What is the first ionization energy of plutonium? It is 6.03 eV. The element dysprosium has a first ionization energy of 5.94 eV. In the gas phase, hafnium has a first ionization energy of 6.83 eV as a free atom. The first ionization energy of neon is 21.56 eV.